Computed values

| crystal | space group | system | functional | remark | result | experiment |
|---|---|---|---|---|---|---|
| Y5SiSe4 | I4/m | (100) surface, 4.5 Å film | DFT (r2SCAN) | - | electronic DOS in a window of about ±0.2 eV centered on the Fermi energy 0.450 states/eV per atom | - |
| AlB2-type CrB2 | - | +3% biaxial strain in the (0001) plane, other dimensions held | DFT (r2SCAN) | - | electronic DOS in a window of about ±0.2 eV centered on the Fermi energy 0.332 states/eV per atom; average electron speed at the Fermi level 4.122 10⁵ m/s; spin polarisation near the Fermi level 46.05 %; maximum spin magnetic moment on a single atom 2.299 μ_B | unstrained CrB2 (hexagonal C32 (AlB2-type), P6/mmm): ordered moment 0.5 μB (single crystal, for Cr, neutron scattering) |
| PtZrMoSe6 | P3m1 | - | rVV10 | - | electronic DOS in a window of about ±0.2 eV centered on the Fermi energy 0.293 states/eV per atom | - |
| NiCu2In4 | R-3m | +2% biaxial strain in the (0001) plane | DFT-PBEsol | - | electronic DOS in a window of about ±0.2 eV centered on the Fermi energy 0.434 states/eV per atom; half-trace of the in-plane stress tensor (compression negative) 1.878 GPa | - |
| V4SiSnC2 | P-6m2 | on the lattice of V4GaSnC2 | hybrid DFT (HSE06) | - | electronic DOS in a window of about ±0.2 eV centered on the Fermi energy 0.481 states/eV per atom | - |
| MnCuAl | P4/nmm | - | optB88-vdW | - | electronic DOS in a window of about ±0.2 eV centered on the Fermi energy 0.658 states/eV per atom | - |
| Mn2FePtPd2 | P4mm | - | DFT-PBEsol | not the ground state | electronic DOS in a window of about ±0.2 eV centered on the Fermi energy 0.603 states/eV per atom; spin polarisation near the Fermi level -47.48 %; maximum spin magnetic moment on a single atom 3.789 μ_B | - |
| blue gold (In2Au) | - | (311) slab, 5.9 Å film | DFT (r2SCAN) | - | electronic DOS in a window of about ±0.2 eV centered on the Fermi energy 0.538 states/eV per atom | - |
| GaFe2Mn(010) surface | Immm, #71 | 4.0 Å film | hybrid DFT (HSE06) | - | electronic DOS in a window of about ±0.2 eV centered on the Fermi energy 0.387 states/eV per atom; spin polarisation near the Fermi level -4.02 %; maximum spin magnetic moment on a single atom 4.062 μ_B | - |
| Ce2O2Cl5 | Cmmm, #65 | - | DFT-PBEsol | - | electronic DOS in a window of about ±0.2 eV centered on the Fermi energy 0.700 states/eV per atom | - |
| ordered CuSn0.5Ge0.5O3 | Pmm2, #25 | -1% biaxial strain in the (001) plane | r2SCAN+D3(BJ) | - | electronic DOS in a window of about ±0.2 eV centered on the Fermi energy 0.464 states/eV per atom; strain-induced change in total energy 1.810 meV per atom; half-trace of the in-plane stress tensor (compression negative) -2.084 GPa | - |
| Al3RhIr2Zr3(10-10) surface | P-62m, #189 | 6.1 Å film | hybrid DFT (HSE06) | - | electronic DOS in a window of about ±0.2 eV centered on the Fermi energy 0.530 states/eV per atom | - |
| TiNb2Cu | P4mm | (110) surface, 4.6 Å film | DFT-PBEsol | - | electronic DOS in a window of about ±0.2 eV centered on the Fermi energy 1.083 states/eV per atom | - |
| tetragonal MoO2 | - | - | DFT-PBEsol | - | electronic DOS in a window of about ±0.2 eV centered on the Fermi energy 0.546 states/eV per atom; spin polarisation near the Fermi level 36.36 %; maximum spin magnetic moment on a single atom 1.198 μ_B | - |
| Al2PSb | C2/m | - | DFT-PBEsol | - | electronic DOS in a window of about ±0.2 eV centered on the Fermi energy 0.366 states/eV per atom; average electron speed at the Fermi level 8.739 10⁵ m/s | - |
| CoPt3Ni3 | Imm2 | (010) surface, 5.4 Å film | DFT (r2SCAN) | - | electronic DOS in a window of about ±0.2 eV centered on the Fermi energy 0.957 states/eV per atom; spin polarisation near the Fermi level -59.77 %; maximum spin magnetic moment on a single atom 2.202 μ_B | - |
| In3AgLa2(11-20) surface | P3m1, #156 | 4.9 Å film | DFT (r2SCAN) | - | electronic DOS in a window of about ±0.2 eV centered on the Fermi energy 1.006 states/eV per atom | - |
| TaSi2C3 | P3m1, #156 | - | MS2 | - | electronic DOS in a window of about ±0.2 eV centered on the Fermi energy 0.388 states/eV per atom | - |
| Zr2TaVN4 | P3m1 | - | DFT (LDA) | doubtful: the average over energy may be far from the value at the Fermi level itself, and can even change the other way | electronic DOS in a window of about ±0.2 eV centered on the Fermi energy 0.436 states/eV per atom | - |
| TiBaAs2 | P63/mmc, #194 | +3.6% biaxial strain in the (0001) plane | HISS | doubtful | electronic DOS in a window of about ±0.2 eV centered on the Fermi energy 0.120 states/eV per atom | - |
| InLaCd2Si | I4mm, #107 | - | DFT (r2SCAN) | - | electronic DOS in a window of about ±0.2 eV centered on the Fermi energy 0.515 states/eV per atom | - |
| Ta3Ru | Fm-3m | - | HISS | - | electronic DOS in a window of about ±0.2 eV centered on the Fermi energy 0.569 states/eV per atom; average electron speed at the Fermi level 4.901 10⁵ m/s | - |
| MnCr2Ta | F-43m, #216 | - | DFT (r2SCAN) | - | electronic DOS in a window of about ±0.2 eV centered on the Fermi energy 0.504 states/eV per atom; average electron speed at the Fermi level 2.599 10⁵ m/s | - |
| NiBiNO | P4/nmm | at 6 GPa | N12 | - | electronic DOS in a window of about ±0.2 eV centered on the Fermi energy 0.244 states/eV per atom | - |
| Pd3WTi4 | P4/mmm, #123 | - | DFT-PBEsol | - | electronic DOS in a window of about ±0.2 eV centered on the Fermi energy 1.197 states/eV per atom; Voigt–Reuss–Hill shear modulus 42.35 GPa; Hill-averaged Young's modulus 117.8 GPa; stiffness matrix element C11 215.7 GPa; stiffness matrix element C12 177.3 GPa; stiffness matrix element C13 150.4 GPa | - |
| La4As2SbBi | P2/m | +2.4% uniaxial strain along [100] | AM05 | - | electronic DOS in a window of about ±0.2 eV centered on the Fermi energy 0.147 states/eV per atom | - |
| Mn2B | I4/mcm, #140 | +3% uniaxial strain along [100] | SCAN | - | electronic DOS in a window of about ±0.2 eV centered on the Fermi energy 0.758 states/eV per atom | - |
| 1T-NbTe2 | - | - | rVV10 | - | electronic DOS in a window of about ±0.2 eV centered on the Fermi energy 0.720 states/eV per atom; average electron speed at the Fermi level 4.083 10⁵ m/s | - |
| PbSnZnSe3 | I4mm | at 4 GPa | v2-sregTM | doubtful: the average over energy may be far from the value at the Fermi level itself, and can even change the other way | electronic DOS in a window of about ±0.2 eV centered on the Fermi energy 0.115 states/eV per atom | - |
| AlW2 | I4/mcm, #140 | on the lattice of Nb2Al | hybrid DFT (HSE06) | - | electronic DOS in a window of about ±0.2 eV centered on the Fermi energy 0.463 states/eV per atom | - |
| MnInAl2 | I4/mmm | - | PBEsol+SOC | - | electronic DOS in a window of about ±0.2 eV centered on the Fermi energy 0.371 states/eV per atom; maximum spin magnetic moment on a single atom 2.102 μ_B; maximum absolute m_orb over all atomic sites 0.034 μ_B | - |
| cubic perovskite BaMoO3 | Pm-3m | -2% uniaxial strain along [111] | LAK | - | electronic DOS in a window of about ±0.2 eV centered on the Fermi energy 0.415 states/eV per atom; strain-induced change in total energy 4.167 meV per atom; uniaxial stress (+ tensile, − compressive) -4.786 GPa | - |